Calculated properties

Q: What does BLYP give for Ir3ZrY2 in P-3m1?
A: The DOS near EF (about ±0.2 eV) is 0.611 states/eV per atom.

Q: What does r2SCAN give for Hg19Cs5 in I4/m?
A: The C16 is -0.4 GPa.

Task: estimate the r2SCAN with HSE06 band edges result for indium-site magnesium (Mg_In) in wurtzite indium(III) nitride (chemical potential limit: equilibrium with host decomposition phases).
Answer: formation energy ΔEf with the Fermi level at the center of the bandgap 1.49 eV

Task: estimate the r2SCAN result for MgLi2Si in F-43m.
Answer: incompressibility 47 GPa

Q: What does an independent-particle absorption spectrum (r2SCAN, shifted to HSE06's gap) give for Os2CoAs6 in P-1 (gap: HSE06, wavelength: 248, thickness: 500)?
A: The computed blueshift of the optical absorption onset from the electronic band gap is 0.29 eV, the real refractive index (248 nm) is 3.33 and the double refraction for 248 nm light is 0.500.

In experiments on Bi2SiO5 (monoclinic ferroelectric, Cc), the bulk modulus is 69 GPa (300 K, high-pressure synchrotron powder XRD).
Task: estimate the r2SCAN result for Bi2SiO5 (bismuth metasilicate) in Cmc2_1.
Answer: incompressibility 75 GPa

Q: What does r2SCAN give for AuNi4La2Si3 in P-4m2?
A: The real relative permittivity (n² − k²) at 633 nm is -2.7 and the imaginary part of the relative permittivity at 633 nm is 19.

Task: estimate the HSE06 result for the (210) surface of KH in Fm-3m (ending in KH over KH, from the bulk band edges).
Answer: CBM depth below vacuum 0.07 eV

Task: estimate the r2SCAN result for Nb2CrFe3 in R-3m.
Answer: nearest-neighbour spacing d(Fe–Fe) 2.43 Å, first-neighbor distance r(Cr–Fe) 2.44 Å and first-neighbor distance r(Nb–Fe) 2.84 Å

Q: What does r2SCAN give for the (100) surface of ZnCa2AsN in P2_1/m (outermost layer CaN, subsurface Ca)?
A: The perpendicular relaxation of the outermost calcium atoms away from the slab's central plane is -0.07 Å and the perpendicular relaxation of the outermost nitrogen atoms away from the slab's central plane is -0.05 Å.

Q: What does PET-OMat-S (machine-learned potential) give for AuRb2I in R3m (remark: without LO-TO splitting)?
A: The highest optical phonon frequency at Γ is 84 cm⁻¹.

Q: What does r2SCAN give for TaLaAsO in P4/nmm?
A: The L* value is 66, the CIELAB red-green coordinate a* is 1, the b* coordinate in CIELAB colour space is -7 and the chroma C* is 7.

Q: What does PBEsol give for Pb2TlCsCl6 in R3?
A: The ε(0) is 17.4.

Q: What does r2SCAN give for IrV3Hf2 in R-3m?
A: The ⟨q_Bader⟩(Hf) is 1.28 e, the ⟨q_Bader⟩(V) is 0.07 e and the ⟨q_Bader⟩(Ir) is -2.77 e.

Q: What does r2SCAN give for AlIrSc2 in P4/mmm?
A: The unscreened plasma frequency is 4.47 eV, the rms band velocity at the Fermi level is 5.21 ×10⁵ m/s, the interconnect figure of merit ρλ is 14.0 ×10⁻¹⁶ Ω m², the ωp,min is 3.71 eV, the highest plasma frequency ωp in any direction is 4.80 eV and the ρ × λ (best axis) is 12.1 ×10⁻¹⁶ Ω m².

Q: What does r2SCAN+U and HSE06 give for Cr8Fe3MgO16 in P-4m2?
A: The ε(0) is 12.8.

Q: What does LDA+SOC give for Zn2YSi2 in C2/m?
A: The DOS near EF (about ±0.2 eV) is 0.331 states/eV per atom.

Task: estimate the HSE06+SOC result for CoSc7Cl12 in R-3 (remark: The electrons are so heavy that they may hop rather than move in bands, which the calculation assumes).
Answer: intrinsic σ/τ at 600 K 0.032 ×10¹⁸ per Ω m s and intrinsic σ/τ at 900 K 0.29 ×10¹⁸ per Ω m s

Task: estimate the r2SCAN result for ordered CuSe1.5S0.5 in Pm.
Answer: Vzz(S) 17.2 ×10²¹ V/m², η of the EFG at S 0.10, size of the S NMR quadrupolar coupling CQ 28.9 MHz and highest pure quadrupole resonance frequency of sulfur 14.5 MHz

Q: What does r2SCAN give for RhCoSc2 in P4/mmm?
A: The unscreened plasma frequency is 4.17 eV, the rms band velocity at the Fermi level is 5.86 ×10⁵ m/s, the interconnect figure of merit ρλ is 17.7 ×10⁻¹⁶ Ω m², the ωp,min is 3.90 eV, the highest plasma frequency ωp in any direction is 4.66 eV and the ρ × λ (best axis) is 14.9 ×10⁻¹⁶ Ω m².

Q: What does rev-vdW-DF2 give for CaFe2As2 (Ca122) in P-3m1 (remark: not the ground state; doubtful: it includes the strain energy of another functional's geometry)?
A: The ΔEf is -0.42 eV per atom.

Task: estimate the r2SCAN result for RbBO2 (rubidium metaborate) in R-3c.
Answer: band-gap shift per unit pressure 148 meV/GPa, computed derivative of the band gap with respect to ln V -4.22 eV, computed dE_g^dir/d ln V -4.22 eV and bulk modulus of elasticity 28.5 GPa

Task: estimate the r2SCAN result for GaFeTa4 in P4/mcc.
Answer: unscreened plasma frequency 1.59 eV, rms band velocity at the Fermi level 1.53 ×10⁵ m/s, interconnect figure of merit ρλ 34.0 ×10⁻¹⁶ Ω m², ωp,min 1.55 eV, highest plasma frequency ωp in any direction 1.67 eV and ρ × λ (best axis) 33.5 ×10⁻¹⁶ Ω m²

Q: What does HSE06 give for the boron-hydrogen pair (B_Si–H_i) in α-quartz silicon dioxide (remark: B_Si–H_i(-2) is lower with its parts further apart; the host may rearrange around B_Si–H_i(-2))?
A: The Eb (energy released on pairing) for (B_Si–H_i)⁻² formed from B_Si⁻¹ + H_i⁻¹ is -1.22 eV.

Task: estimate the r2SCAN+rVV10 and r2SCAN result for CuAlCl4 in Pna21.
Answer: frequency of the strongest IR mode 477 cm⁻¹, highest infrared intensity among the vibrational modes 265 km/mol, infrared intensity sum 1072 km/mol and highest polar LO phonon frequency 522 cm⁻¹

Task: estimate the r2SCAN result for Pd9MnSb2 in P4/mmm (remark: metallic, and in good metals electrons carry most of the heat).
Answer: B/G 2.77, longitudinal elastic wave velocity (vl) 4.66 km/s, shear wave velocity 2.30 km/s, Debye velocity 2.59 km/s, ΘD 307 K and minimum lattice thermal conductivity 0.82 W m⁻¹ K⁻¹

Q: What does HSE06 give for Ba3PtBi3 in C2/m?
A: The computed Eg is 0.00 eV.

Q: What does HSE06 give for Ga3ZnON3 in P1?
A: The computed smallest direct gap is 2.65 eV.

Q: What does HSE06+SOC give for CB electrons in AuLaO in P4/nmm?
A: The Seebeck coefficient (1e+18 cm⁻³ doping, 900 K) is -151 uV/K, the Seebeck coefficient (1e+19 cm⁻³ doping, 900 K) is -194 uV/K, the Seebeck coefficient (1e+20 cm⁻³ doping, 900 K) is -203 uV/K and the Seebeck coefficient (1e+21 cm⁻³ doping, 900 K) is -45 uV/K.

Task: estimate the HSE06 result for BaSr2PdO5 in Immm.
Answer: computed smallest direct gap 1.51 eV, computed electronic band gap Eg with SOC included 1.20 eV and computed minimum vertical band gap in the presence of SOC 1.53 eV

Q: What does r2SCAN give for PtTaSi in Pnma?
A: The Im ε_inter at ħω = 3 eV is 15 and the Im ε_inter at ħω = 5 eV is 11.

Task: estimate the r2SCAN result for Hf8C5N3 in R-3m.
Answer: average vibrational frequency of the hafnium atoms 152 cm⁻¹, average vibrational frequency of the carbon atoms 586 cm⁻¹ and average vibrational frequency of the nitrogen atoms 473 cm⁻¹